ZnCr2Se4 (Fd-3m) was studied in r2SCAN0, where its Cr spin moment equals 3.02 μ_B. Experimentally, ZnCr2Se4 (Fd-3m) has an ordered moment of 3.04 μB (for Cr, 1.5 K, powder neutron diffraction).